Simulation summary

## BiMgPaO$_6$ (P312, No. 149)
hybrid DFT (HSE06) results
calculated band gap: 3.28 eV

## ordered CuIn$_{0.5}$Al$_{0.5}$STe$_{0.5}$Se$_{0.5}$ (P1, No. 1), (3,3) superlattice
DFT (PBEsol) results
calculated band gap: 0.52 eV

## GdLuO3 (Pnma)
hybrid DFT (HSE06) results
calculated band gap: 6.08 eV

## NaTa$_3$O$_8$ (P2$_1$/c, No. 14)
DD-r²SCANH with spin-orbit coupling results
calculated band gap: 5.98 eV

## monoclinic Cu$_2$GeS$_3$ (Cc, No. 9), r²SCAN-relaxed geometry
PBE0 results
calculated band gap: 1.84 eV
expt.: band gap 1.59 eV (exciton photoluminescence)

## PtPd$_5$As (P4/mmm, No. 123)
hybrid DFT (HSE06) results
calculated band gap: 0.00 eV

## ZnMnS$_2$ (P$\bar{4}$m2, No. 115)
hybrid DFT (HSE06) results
calculated band gap: 3.60 eV

## NbIrCoAl (F$\bar{4}$3m, No. 216)
PBEsol+DMFT results
calculated band gap: 0.00 eV

## Tl2CaBr4 (Pbam)
hybrid DFT (HSE06) results
calculated band gap: 3.72 eV

## RhSi (P2$_1$/c, No. 14)
DFT (r2SCAN) results
calculated band gap: 0.00 eV

## PrSBr (P2$_1$/c, No. 14)
hybrid DFT (HSE06) results
remark: 4f levels left out
calculated band gap: 3.50 eV

## Cu$_2$PtNiAl$_2$ (P4mm, No. 99)
vdW-DF2 results
calculated band gap: 0.00 eV

## BaMo$_6$Te$_8$ (R$\bar{3}$, No. 148)
hybrid DFT (HSE06) results
calculated band gap: 0.00 eV

## Cu$_2$HgZrSe$_2$Te$_2$ (Fmm2, No. 42)
r²SCAN+D3(BJ) results
calculated band gap: 0.41 eV

## K$_3$AgCr$_2$O$_8$ (P$\bar{3}$m1, No. 164)
DFT (r2SCAN) results
calculated band gap: 2.47 eV

## Y$_2$CuPt (Fm$\bar{3}$m, No. 225)
hybrid DFT (HSE06) results
calculated band gap: 0.00 eV